Calculated properties

When Mg on Ti's site next to Mg on Ti's site in anatase TiO2 (I41/amd) is calculated with r2SCAN (remark: the host may rearrange around Mg_Ti–Mg_Ti(-1)), the metastable ε(-1/-2) − Ev is 1.08 eV.

When Ga5NPAs3 (Cm) is calculated with PBEsol+D3(BJ), the theoretical band gap is 0.00 eV.

When Sc2CrSbO8 (Cmmm) is calculated with r2SCAN+U, the magnetization M is 0.08 Bohr magnetons per atom.

When CaAg8Bi3 (P3m1) is calculated with r2SCAN, the imaginary dielectric function ε2 (interband only) at 0.5 eV is 86, the imaginary dielectric function ε2 (interband only) at 0.75 eV is 51, the imaginary dielectric function ε2 (interband only) at 1 eV is 45, the imaginary dielectric function ε2 (interband only) at 1.25 eV is 33, the imaginary dielectric function ε2 (interband only) at 1.5 eV is 32 and the imaginary dielectric function ε2 (interband only) at 2 eV is 26.

When NbWCo6 (P-3m1) is calculated with PBEsol, the cell volume per atom is 11.3 Å³ per atom.

When Ba2Mg4AgIn3 (P-4m2) is calculated with r2SCAN, the D_calc is 4.68 g/cm3.

We ran r2SCAN on the (101) surface of Mg4In2N (I41/amd) (ending in Mg over MgN, Mg and In) and found that its direction-averaged surface stress (tensile positive) is 1.0 N/m.

When FePt2O6 (P-31m) (600 K) is calculated with r2SCAN (remark: metallic, and in good metals electrons carry most of the heat; the lattice part leaves out scattering by electrons, so may be too high), the phonon thermal conductivity (κph) is 4.6 W/mK, the lattice thermal conductivity κl in the absence of isotopic disorder is 4.6 W/mK, the κ_lat (grain size 100 nm) is 3.9 W/mK, the lattice thermal diffusivity is 1.3 mm²/s, the heat capacity at constant volume (Cv) is 3.58 MJ/(m³ K) and the specific-heat-weighted anharmonic phonon linewidth in percent of frequency is 2.6.

When Ir2AgSn4 (R-3m) is calculated with r2SCAN, the L* value is 76, the a* (CIELAB colour) is -1, the CIE 1976 b* coordinate is 1 and the chroma (C*ab) is 2.

We ran HSE06 on ZrTi5N6 (C2/m) and found that its theoretical band gap is 0.00 eV.

We ran HSE06 on Li at the Hg position (LiHg) in HgCd2Te2Se (Cmc21) and found that its ε(0/-1) − Ev is 0.03 eV and its Ec − ε(0/-1) is 0.98 eV.

When neutral Se on the Ga site (SeGa) in YGaSe2 (R-3m) (28-site supercell) is calculated with MS0, the net magnetic moment of the simulation cell (spin only) is 3 μ_B and the maximum local spin moment is 1.273 μ_B.

When Cu3Sn (P63/mmc) (-2% biaxial strain parallel to (0001)) is calculated with r2SCAN, the lattice parameter a is 5.426 Å, the c-axis length is 4.332 Å, the D_calc is 9.304 g/cm3, the mean NN distance is 2.593 Å, the minimum distance from Cu to its nearest neighbors is 2.552 Å and the distance from Cu to its farthest first-shell neighbor is 2.873 Å. Measurements on unstrained Cu3Sn (orthorhombic Cu3Ti type, Pmmn) find a density of 8.9 g/cm³.

We ran PBEsol on post-aragonite CaCO3 and found that its cell volume per atom is 10.4 Å³ per atom. In the lab, CaCO3 (R-3c) shows a volume of 12.20 Å³/atom (diffraction).

We ran r2SCAN on Rh2Ir7 (P-31m) and found that its shortest Ir–Ir bond length is 2.70 Å and its nearest-neighbour Rh–Ir distance is 2.71 Å.

We ran r2SCAN on HfO2 (C2/m) and found that its effective mass of electrons is 2.30 m0.

When Mg3HgTe4 (100) (P-43m) (terminated by half a layer of Mg over 2 Te) is calculated with r2SCAN+rVV10, the surface relaxation Δz of the outer Mg atoms (relative to the slab center, outward positive) is -2.82 Å.

We ran r2SCAN on Ta2VMn (P4/mmm) (remark: metallic, and in good metals electrons carry most of the heat) and found that its ratio of bulk to shear moduli (K/G) is 1.91, its longitudinal sound velocity is 4.85 km/s, its shear sound velocity is 2.70 km/s, its Debye-averaged speed of sound is 3.00 km/s, its Debye temperature (ΘD) is 362 K and its minimum phonon thermal conductivity is 0.94 W/mK.

We ran r2SCAN on FrCu(SO4)2 (P-1) and found that its mh* (3° from b) is 4.8 m0 and its effective hole mass along a direction tilted 5° from the normal to the b–c plane is 11 m0.

When antifluorite K2PtCl6 (Fm-3m) is calculated with r2SCAN+rVV10 shifted to the HSE06 gap, the direct absorption onset at α = 10 μm⁻¹ is 4.03 eV, the α_direct at λ = 589 nm is 0.00 per μm and the maximum theoretical PV efficiency for a 0.5-micrometer-thick absorber (direct absorption only) is 1.3 %.

We ran r2SCAN+rVV10 on Ti4CoCu8Al3 (P4/mmm) (at 8 GPa) and found that its magnetization M is 0.31 Bohr magnetons per atom.

We ran r2SCAN+rVV10 on K3Y2PuSe6 (C2/m) and found that its cell volume per atom is 29.1 Å³ per atom.

We ran r2SCAN on NaCl-type PrO (110) (terminated by half a layer of PrO over PrO) and found that its E_vac − EF is 2.42 eV.

When CaCo9Si4 (I4/mcm) is calculated with r2SCAN, the density of electronic states at εF is 0.37 per eV per atom.

When V11Rh (Immm) is calculated with r2SCAN, the shear modulus is 54.8 GPa, the Young's modulus (Y) is 151 GPa, the Poisson's ratio ν is 0.38, the D_calc is 6.95 g/cm3, the bulk modulus under hydrostatic loading is 206 GPa and the universal anisotropy index (5G_V/GR + KV/KR − 6) is 0.90.

When W2Mo2Se5Te3 (P3m1) is calculated with r2SCAN+rVV10, the hole effective mass (harmonic mean over directions) is 1.156 m0.

We ran r2SCAN + SOC on Cs2SeCl4 (I4/mmm) and found that its SOC-induced valence-band spin splitting is 0.00 meV, its valence-band spin-splitting strength αv is 0.00 eV Å, its spin splitting ΔCB is 0.00 meV and its coefficient α of the linear-in-k spin splitting in the conduction band is 0.00 eV Å.

When SrCd6Zn4 (P-6m2) is calculated with MACE-MPA-0 (machine-learned potential), the GH is 14.10 GPa, the E_Hill is 38.06 GPa, the C11 is 58.72 GPa, the C12 is 35.00 GPa, the C13 is 32.05 GPa and the C33 is 63.79 GPa.

When Ag2FeTeO6 (R-3) is calculated with r2SCAN+U, the heat of formation is -0.88 eV/atom.

We ran PBEsol on Mg4HgSTe4 (R3m) and found that its lowest optical phonon frequency at Γ (imaginary shown as negative) is 18.54 cm^-1.

We ran r2SCAN on KNa2AgO2 (Pnnm) and found that its energy offset between the first and second valence bands is 0.00 eV.

When Mg8Pt2Cu (C2/m) is calculated with r2SCAN, the imaginary dielectric function ε2 (interband only) at 0.5 eV is 87, the imaginary dielectric function ε2 (interband only) at 0.75 eV is 55, the imaginary dielectric function ε2 (interband only) at 1 eV is 40, the imaginary dielectric function ε2 (interband only) at 1.25 eV is 29, the imaginary dielectric function ε2 (interband only) at 1.5 eV is 21 and the imaginary dielectric function ε2 (interband only) at 2 eV is 13.